1. Ba2LaZrO6 in C2/m: DFT (r2SCAN) field gradient Vzz (Ba) -6.31 ×10²¹ V/m², field gradient's asymmetry (Ba) 0.76, quadrupole coupling size (Ba) 36.0 MHz, highest NQR line (Ba) 19.7 MHz, field gradient Vzz (La) -3.31 ×10²¹ V/m², field gradient's asymmetry (La) 0.42
2. CoGeSe in P21: r²SCAN shifted to the HSE06 gap calculated onset above band gap 0.05 eV, onset of direct absorption at 10 per μm 1.12 eV, direct absorption at 589 nm 40 per μm, efficiency of an ideal solar cell 0.5 μm thick by direct absorption 25.7 %
3. ZnNi4AlP in P4/mmm: DFT (r2SCAN) density 7.252 g/cm³, mean distance to the nearest neighbour 2.329 Å, lattice constant a 3.663 Å, lattice constant c 6.110 Å, mean distance from the Zn site to its 12 nearest neighbours 2.555 Å
4. K2CdO2 in Pbcn: DFT (r2SCAN) highest mode slope 9.2 cm-1/GPa, highest mode Gruneisen parameter 0.94, least Gruneisen parameter of modes from 50 cm-1 -0.9, bulk modulus 46 GPa
5. MgY4Zn2Al in R-3m: DFT (LDA) (remark: doubtful: it includes the strain energy of another functional's geometry) formation energy -0.3 eV per atom
6. ZnNiAs2O7 in P2_1/c: r²SCAN+U elastic constant (C11) 214 GPa, elastic constant (C12) 106 GPa, elastic constant (C13) 80.8 GPa, elastic constant (C22) 183 GPa, elastic constant (C23) 86.2 GPa, elastic constant (C33) 142 GPa
7. Ni3Pt2Ag in Cm, fixed Ru3Pt2Ag cell: DFT (PBEsol) magnetic moment 0.4 μB per atom
8. (110)-oriented B2 NiAl surface in Pm-3m, spin-paired calculation: DFT (r2SCAN) work function 4.8 eV; vs lab value: work function = 4.8 eV (single crystal, (110) face)
9. Ag2InGaS4 in I-4: r²SCAN+rVV10 calculated band gap 1.1 eV
10. BiSeBr in P6_3mc: PET-OMAD-S+D3(BJ) (machine-learned potential) (remark: without LO-TO splitting) highest zone-center phonon 194 cm⁻¹; vs lab value: BiSeBr (Pnma): highest zone-centre phonon = 180 cm⁻¹ (film, Raman)
11. Nb3O7Cl in Pnma: r²SCAN + SOC r2SCAN gap with the coupling 2.51 eV
12. ZrW2Mo5 in I4/mmm: DFT (PBEsol) lowest optical phonon at the zone centre (negative if imaginary) 125.0 cm⁻¹
13. Sr2RhPtIn4 in Amm2: DFT (r2SCAN) states at Fermi level with spin-orbit coupling 0.42 per eV per atom
14. Pt7Zn in Fm-3m: DFT (PBEsol) bulk modulus 269 GPa
15. Th2Se3 in Pnma: r²SCAN+rVV10 (remark: the magnetic order is undecided) largest atomic moment 0.05 μB, magnetisation 0.02 T, size of the spin polarisation at Fermi level 28 %
16. SrZrSO6 in P312: DFT (r2SCAN) lowest optical phonon at the zone centre (negative if imaginary) 52.58 cm⁻¹, mean electronic relative permittivity 3.475, long-wavelength refractive index (mean over directions) 1.864, birefringence (extraordinary less ordinary index) -0.235
17. AuAgSb4 in P2/m: optB86b-vdW calculated band gap 0.0 eV
18. BaSiSb2 in I-42d: HSE06+D3 magnetic moment 0.0 μB per atom
19. K2LaNb6Cl18 in R-3: DFT (r2SCAN) other spins edge below the valence band top 0.84 eV, other spins edge above the conduction band bottom 0.03 eV
20. Y3In3HfSe8 in R-3m: r²SCAN+rVV10 rms displacement along one axis at 298 K (Y) 0.098 Å, rms displacement along one axis at 298 K (In) 0.167 Å, rms displacement along one axis at 298 K (Hf) 0.095 Å, rms displacement along one axis at 298 K (Se) 0.100 Å
21. BaLaCuO2(BO3) in P4bm, at T = 300 K: DFT (r2SCAN) frequency below which heat is carried (50%) 53 cm-1, frequency below which heat is carried (90%) 305 cm-1
22. Ta2MoMn in P4/mmm, Zr substituting for Ta, 1 in 16: DFT (r2SCAN) density of states within about 0.4 eV of the Fermi level 0.632 states/eV per atom
23. Zr3TiRh4 in P4/mmm, tantalum incorporated on the zirconium sublattice (12-fold site), site fraction 1/12: SCAN+rVV10 density of states within about 0.4 eV of the Fermi level 0.851 states/eV per atom
24. vacancy-ordered double perovskite Rb2PtI6, n-type carriers: HSE06 + SOC Seebeck coefficient at 300 K (doping 1e+18 per cm³) -447 μV/K, Seebeck coefficient at 300 K (doping 1e+19 per cm³) -254 μV/K, Seebeck coefficient at 300 K (doping 1e+20 per cm³) -94 μV/K, Seebeck coefficient at 300 K (doping 1e+21 per cm³) -22 μV/K